Computed values

ReCoB (Pnma) was studied in r2SCAN meta-GGA, where its crystallographic density D_x equals 14.49 g/cm3, its energy above the lowest-energy combination of other phases equals 27 meV atom⁻¹, its cohesion energy equals 6.37 eV/atom and its D(E_F) equals 0.62 per eV per atom.

PbFCl-type CaHCl (P4/nmm) was studied in GW (G0W0 from r²SCAN), where its calculated energy band gap equals 6.45 eV.

Within EAM (force field), Mo3Ag (Pm-3m, #221) is found to have a lowest ω_opt(Γ) (< 0 if imaginary) of 130.8 cm-1.

CrV2O7 (C2/m) was studied in r2SCAN meta-GGA, where its crystallographic density D_x equals 3.30 g/cm3, its energy above the lowest-energy combination of other phases equals 27 meV atom⁻¹, its cohesion energy equals 5.63 eV/atom and its D(E_F) equals 0.06 per eV per atom.

Ba2BiBrCl6 (Immm, #71) was studied in r2SCAN meta-GGA, where its electronic dielectric constant equals 4.15.

Within r2SCAN meta-GGA, K2ZnSiSe4 (I-42m) is found to have a volume of 25.9 A^3/atom.

GaAl6NAs6 (Cm, #8) was studied in GFN1-xTB (tight binding), where its lowest ω_opt(Γ) (< 0 if imaginary) equals 46.69 cm-1.

CsSrBr3 (Cmcm, #63) was studied in r²SCAN+rVV10, where its crystallographic density D_x equals 4.02 g/cm3 and its cohesion energy equals 3.72 eV/atom.

2H-SnS2 (P-3m1, #164) was studied in DFT-LDA, where its lowest ω_opt(Γ) (< 0 if imaginary) equals 204.6 cm-1.

rocksalt GaTe (Fm-3m, #225) was studied in PBEsol+SOC, where its D(E) averaged from about 0.2 eV below to about 0.2 eV above E_F equals 0.388 states/eV per atom and its mean Fermi velocity ⟨v_F⟩ equals 11.66 10⁵ m/s.

Within PBEsol+DMFT at 600 K, paramagnetic, Sr3Fe4O7 (Cmmm, #65) (double counting: following, kelvin: 600) is found to have a paramagnetic DFT+DMFT gap of 1.7 eV, a largest long-time local moment (z component, paramagnetic DMFT) of 3.8 Bohr magnetons and a largest equal-time local moment ⟨m_z²⟩^(1/2) from dynamical mean-field theory (DMFT) of 3.85 Bohr magnetons.

Within r2SCAN meta-GGA, Li4Ca3Si2N6 (C2/m) is found to have a m*_DOS,e of 1.10 m0, an electron effective mass in the lightest direction of 0.34 m0, a maximum directional electron effective mass of 3.08 m0, a splitting between the lowest and next conduction bands at the conduction band minimum of 1.60 eV, a valence-band DOS effective mass of 2.03 m0 and a hole effective mass in the lightest direction of 0.55 m0.

Within r2SCAN meta-GGA, CeNiPd8 (P4/m, #83) is found to have a crystallographic density D_x of 11.13 g/cm3, an energy above the lowest-energy combination of other phases of 57 meV atom⁻¹, a cohesion energy of 4.48 eV/atom and a D(E_F) of 0.54 per eV per atom.

GaAs with 50% GaP, doped with 10^18.3 cm⁻³ Be, grown at 800 °C with anion share 0.6 and 10^−1 bar of hydrogen, annealed at 550 °C was studied in VASP (PBEsol), where its log₁₀ of the hole density in cm⁻³ equals 18.23, its log10(compensating charge concentration [cm^-3]) equals 13.64 and its supersaturation Δμ equals -0.836 eV.

As measured, Li2RhAl (F-43m) has a volume of 13.57 Å³/atom (diffraction). Within DFT-LDA, Li2RhAl (F-43m) is found to have a volume of 12.8 A^3/atom.

Sc5InN6 (P2/m, #10) (+2.4% biaxial strain parallel to (001), zero out-of-plane strain) was studied in HSE06 hybrid DFT, where its calculated smallest valence-to-conduction band gap at the same k-point equals 1.516 eV.

Substitutional Pb on the Ga site (PbGa) in InGaAsSb (Pmm2, #25) (1 in every 8 substituted) was studied in r2SCAN meta-GGA, where its a equals 4.381 angstrom, its unit-cell parameter b equals 4.349 angstrom, its unit-cell parameter c equals 6.175 angstrom, its mean dopant–neighbour distance over the 4 closest atoms equals 2.872 angstrom and its volume change per atom equals 2.518 %.

Within the study of a defect (r²SCAN+rVV10, against HSE06's band edges), substitutional Se on the Br site (SeBr) in PbThBr6 (P-6, #174) is found to have a defect formation enthalpy at mid-gap E_F under the growth conditions most favourable to the defect of 0.29 eV.

CsMnSb (P4/nmm) was studied in r²SCAN+rVV10, where its E_f equals -0.54 eV/atom.

Within optB88-vdW, a two-dimensional crystal of rhombohedral WS2 (1L nanosheet) is found to have a cleaving energy of 0.43 J m-2.

LiNi2O4 (Fd-3m) was studied in r2SCAN meta-GGA (remark: the magnetic order is undecided), where its magnetic moment per atom equals 0.00 μB/atom.

C15 ZrV2 (Fd-3m) (on the lattice of ZrMo2) was studied in GGA-PBEsol, where its average nearest-neighbour interatomic distance equals 2.816 angstrom and its mean distance between the vanadium site and the 6 closest atoms equals 2.662 angstrom.

hcp Sr was studied in r2SCAN meta-GGA, where its ab-plane ρ × λ equals 35.40 10⁻¹⁶ Ω m² and its product of resistivity and electron mean free path along the c direction equals 20.12 10⁻¹⁶ Ω m².

Within r²SCAN+U, FeAlIrO6 (P312, #149) is found to have a crystallographic density D_x of 6.86 g/cm3, an energy above the lowest-energy combination of other phases of 78 meV atom⁻¹ and a D(E_F) of 0.09 per eV per atom.